## RbFeMo2O8 (rubidium iron molybdate) (P-3m1, no. 164)
r²SCAN+U results
net spin moment: 0.00 μB/atom

## Ca1 Pt2 Sr3 (C2/m, no. 12)
DFT (r2SCAN) results
elastic shear modulus: 14.4 GPa
E: 36.9 GPa
Poisson's coefficient ν: 0.28
theoretical density: 5.54 g cm⁻³
bulk modulus of elasticity: 27.8 GPa
elastic anisotropy (universal index): 0.66

## Co2 Ni1 Pd1 (P4/nmm, no. 129), on the lattice of Co2PtPd
hybrid DFT (HSE06) results
calculated E_g: 0.00 eV

## 4H-SiC (P63mc)
GFN1-xTB (tight binding) results
mean atomic volume: 11.3 Å^3/atom
experimental value: SiC (R3m): volume 10.35 Å³/atom (diffraction)

## CsBe2(BO3)F2 (CBBF) (R32, no. 155), hole-type charge carriers
HSE06 with spin–orbit coupling results
thermoelectric power (TEP) at 900 K with doping of 1e+18 per cubic centimetre: 817 μV/K
thermoelectric power (TEP) at 900 K with doping of 1e+19 per cubic centimetre: 619 μV/K
thermoelectric power (TEP) at 900 K with doping of 1e+20 per cubic centimetre: 420 μV/K
thermoelectric power (TEP) at 900 K with doping of 1e+21 per cubic centimetre: 224 μV/K

## Au5 Zn4 (P6_3/mcm, no. 193)
DFT (r2SCAN) results
occupation n_5d per Au atom: 9.8
occupied Au 5d band center relative to the Fermi level: -4.94 eV
occupation n_3d per Zn atom: 10
occupied Zn 3d band center relative to the Fermi level: -7.81 eV

## P1 S2 (C2/m, no. 12)
PET-OMat-S+D3(BJ) (machine-learned potential) results
softest optical mode frequency at q = 0 (negative if unstable): -179.6 1/cm

## Ba2 Ga1 Pd3 Sn4 (P-4m2, no. 115)
DFT (r2SCAN) results
interband contribution to ε_2 at 3 eV: 7.6
interband contribution to ε_2 at 5 eV: 6.1

## Au2 Cs3 K1 P2 (Pm, no. 6)
r²SCAN+D3(BJ)-ATM results
remark: doubtful
mean electronic dielectric constant ε_∞: 6.325
static refractive index n(0) averaged over directions: 2.515

## CsKCl2F2 (I4mm)
DFT (r2SCAN) results
electron density-of-states effective mass: 2.8 m_e
conduction band effective density of states N_c at 300 K: 1.2e+20 cm⁻³
E_CB2 − E_CB1: 2.75 eV
m_h: 3.1 m_e
m*_DOS,h: 7.9 m_e
N_V (300 K): 5.5e+20 cm⁻³

## Ba5 Pt1 Se4 (I4/mmm, no. 139)
r²SCAN+rVV10 results
one-dimensional rms displacement of Ba atoms at 298 K: 0.106 Å
one-dimensional rms displacement of Pt atoms at 298 K: 0.131 Å
one-dimensional rms displacement of Se atoms at 298 K: 0.105 Å

## ZnMnSnO4 (P4122)
r²SCAN+U and HSE06 results
maximum squared thickness-shear coupling factor: 0.0 %
largest thin-film piezoelectric coefficient e_31,f: 0.10 C m⁻²
maximum energy harvesting figure of merit: 0.1 GPa

## Rh1 S8 V4 (P-1, no. 2)
DFT (r2SCAN) results
bulk-to-shear modulus ratio: 1.51
P-wave velocity V_P: 5.74 km/s
v_t: 3.40 km/s
mean sound speed: 3.77 km/s
Debye temperature (Θ_D): 436 K
minimal lattice thermal conductivity (k_min): 1.1 W/(m·K)

## Co1 Mn5 O12 (C2/m, no. 12)
r²SCAN+U+rVV10 results
bulk elastic modulus: 79 GPa

## Al3 La2 Sc1 (R-3m, no. 166)
DFT (r2SCAN) results
D(E_F): 0.47 per eV per atom

## Al2 Fe3 V1 (Cmmm, no. 65)
DFT (r2SCAN) results
formation energy from the elements: -0.20 eV atom⁻¹

## film of Pm-3m ThTe (110) on F-43m GaSb (110)
r²SCAN+rVV10 results
d_min (film–substrate): 2.90 Å
interface dipole: -2.15 eV

## Ga4 Mg1 Y1 (Immm, no. 71)
DFT (r2SCAN) results
D(E_F): 0.30 per eV per atom

## Ba2 In2 Sn7 (C2/m, no. 12)
DFT (r2SCAN) results
bandwidth of hyperbolic dispersion: 0.00 eV
average interband contribution to Im(ε) in the 800–2500 nm range: 42

## HfSnS3 (Pnma), interstitial S, in the growth that favours it most
r²SCAN+rVV10 with HSE06 band edges results
remark: further charges may be stable
formation energy E_f of the defect with charge 0 for a Fermi level at the top of the valence band: 1.89 eV
formation energy E_f of the defect with charge -1 for a Fermi level at the top of the valence band: 3.47 eV
formation energy E_f of the defect with charge -2 for a Fermi level at the top of the valence band: 4.45 eV

## P5 Ta3 (Cmcm, no. 63), -1.5% biaxial strain in the (010) plane
DFT (PBEsol) results
remark: doubtful: this method may have relaxed the cell to another structure than the given one
mean atomic volume: 16.9 Å^3/atom

## K6Si2O7 (P21/c), Si vacancy
r²SCAN with HSE06 band edges results
(1−/2−) charge transition level above the VBM: 3.39 eV
(1−/2−) charge transition level below the CBM: 1.86 eV
(2−/3−) charge transition level above the VBM: 4.31 eV
(2−/3−) charge transition level below the CBM: 0.95 eV
(3−/4−) charge transition level above the VBM: 4.81 eV
(3−/4−) charge transition level below the CBM: 0.45 eV

## R-3m MgB9N(0001) on P63mc BeO(0001)A
r²SCAN+rVV10 with HSE06 band edges results
VBO (MgB9N relative to BeO): 4.74 eV
CBO (MgB9N relative to BeO): -2.50 eV

## Fr1 P3 Zn4 (P4/mmm, no. 123)
DFT (r2SCAN) results
hole effective mass m_h* in the (001) plane: 0.54 m_e
c-axis hole effective mass: 2.9 m_e